Calculated properties

r²SCAN predicts that Zr5TaC6 (C2/m) has a mean imaginary dielectric constant ε₂ due to interband transitions at wavelengths of 800 to 2500 nm of 9.0.
r²SCAN+rVV10 shifted to the HSE06 gap predicts that Rb6HBr3Cl2 (C2/m, No. 12) has a static index of refraction (electronic only) of 1.59, an ε∞ of 2.52, a n(589 nm) of 1.61, a long-wavelength birefringence of 0.003, a birefringence at a wavelength of 589 nm of 0.003 and an Abbe value of 34.
evGW@r²SCAN predicts that m-hafnium(IV) oxide has a calculated minimum direct energy gap of 6.515 eV. When it is measured, the smallest direct gap is 5.61 eV (monoclinic, powder, 300 K, diffuse reflectance).
r²SCAN gives ScZrMnSi2 (C2/m, No. 12) a Sc-site Vzz of -0.72 ×10²¹ V/m², a ηQ(Sc) of 0.26, a magnitude of CQ(Sc) of 3.83 MHz, a highest ν_NQR(Sc) of 0.816 MHz, a Zr-site Vzz of -4.11 ×10²¹ V/m² and a ηQ(Zr) of 0.31.
r²SCAN predicts that TaMnCoRu (F-43m, No. 216) has an interband ε2 at 0.5 eV of 56, an interband ε2 at 0.75 eV of 36, an interband ε2 at 1 eV of 31, an interband ε2 at 1.25 eV of 21, an interband ε2 at 1.5 eV of 22 and an interband ε2 at 2 eV of 28.
EAM (force field) predicts that the (110) surface of PtAu3 (P4/mmm) (6.1 Å film) has a γ_surf of 0.68 J m-2.
HSE06 predicts that SrMg2(PO4)2 (P-3) has an ε∞ of 2.30, a refractive index of 1.52, a birefringence of 0.002, a reflectivity below the band gap of 0.042 and an electronic polarizability of 13.4 Å³ per formula unit.
r²SCAN gives WCrAl2 (P4mm, No. 99) a resistivity–mean free path product along the worst axis of 34.9 ×10⁻¹⁶ Ω m².
r²SCAN gives BaCa2Cu (Cmcm, No. 63) an interband ε2 at 0.5 eV of 74, an interband ε2 at 0.75 eV of 41, an interband ε2 at 1 eV of 28, an interband ε2 at 1.25 eV of 21, an interband ε2 at 1.5 eV of 15 and an interband ε2 at 2 eV of 7.3.
r²SCAN+rVV10 predicts that La29As24Te4Se3 (C2/m, No. 12) has a magnetic moment of 0.00 μ_B/atom.
r²SCAN with HSE06 band edges gives V_{W} in Sn5W8O22 (P63/m, No. 176) (Wyckoff site 12i, x = 0.06, y = 0.22, z = 0.56) (remark: further charges may be stable) a no. of unpaired electrons for defect charge +4 of 0.00, a no. of unpaired electrons for defect charge +2 of 0.00, a no. of unpaired electrons for defect charge 0 of 0.00, a no. of unpaired electrons for defect charge -1 of 1, a no. of unpaired electrons for defect charge -2 of 0.00 and a no. of unpaired electrons for defect charge -4 of 0.00.
r²SCAN gives TiRhIr2Al8 (P4/mmm, No. 123) a room-temperature resistivity of 67.8 uOhm cm.
MACE-MPA-0 (machine-learned potential) predicts that Co4Pd5 (I4/mmm) has a compression modulus of 174 GPa.
r²SCAN predicts that Zn2SnSiP4 (I-4, No. 82) (remark: signs depend on the cell's orientation) has a r41 Pockels coefficient of 2.30 pm/V, a r63 Pockels coefficient of 2.29 pm/V, a r51 Pockels coefficient of 0.59 pm/V and a r13 Pockels coefficient of 0.53 pm/V.
r²SCAN predicts that La4CuNiO8 (C2/m, No. 12) has a mean atomic spin moment of copper including its induced spin density of 0.63 Bohr magnetons and a mean atomic spin moment of nickel including its induced spin density of 1.76 Bohr magnetons.
r²SCAN predicts that Ba5Au3 (C2/m) has a Drude plasma frequency of 1.73 eV, a Fermi-surface rms average of vF of 2.26 ×10⁵ m/s, a resistivity–mean free path product (ρλ) of 40.5 ×10⁻¹⁶ Ω m², a smallest principal plasma frequency of 1.56 eV, a maximum plasma frequency of 2.00 eV and a ρ × λ (best axis) of 32.1 ×10⁻¹⁶ Ω m².
r²SCAN predicts that YAu4ZnAl2 (R-3m, No. 166) has a Fermi-level density of states g(EF) in the presence of SOC of 0.35 per eV per atom.
PBEsol+DMFT predicts that Zr3FeRh2 (P4/mmm, No. 123) has a calculated band gap of 0.00 eV.
r²SCAN predicts that the 193Ir Mössbauer resonance in DyIrGe2 (Immm, No. 71) has a δ(Ir) relative to metallic Ir of 0.19 mm/s.
r²SCAN predicts that Li2PdH2 (I4/mmm, No. 139) has a modulus of rigidity (G) of 32.8 GPa, a Young's modulus of elasticity of 80.1 GPa, a Poisson's ratio of 0.22, a density ρ of 4.15 g/cm^3, a bulk modulus of elasticity of 47.3 GPa and a universal anisotropy index A^U of 0.26.
r²SCAN+rVV10 predicts that the interface between Pb(001) and NbSi2(11−21) has a work of interfacial separation per unit area of 1.38 J m-2, a W_adh (upper limit 2 × metal surface energy) of 0.93 J m-2, a contact angle θ of 0 ° and an interfacial separation of 2.25 Å.
r²SCAN with HSE06 band edges predicts that As_{Se} in orthorhombic BaCu2Se2 (4c site at fractional coordinates (0.48, 0.25, 0.83), growth optimized for forming this defect) (remark: further charges may be stable) has a defect formation energy of the -1 charge state for EF at the valence band edge of 1.50 eV.
GGA-PBEsol predicts that Sc6TeO4 (C2/m, No. 12) has a θD from elastic constants of 422.8 K.
r²SCAN+rVV10 gives LaMgAuTe3 (P21/m, No. 11) an electron DOS mass mde of 0.54 m_0, a conduction band effective density of states Nc at room temperature of 9.8e+18 per cm³, an energy difference between the first and second conduction bands of 0.66 eV, an effective mass of holes of 0.32 m_0, a hole DOS mass mdh of 0.56 m_0 and a valence band effective density of states Nv at room temperature of 1.1e+19 per cm³.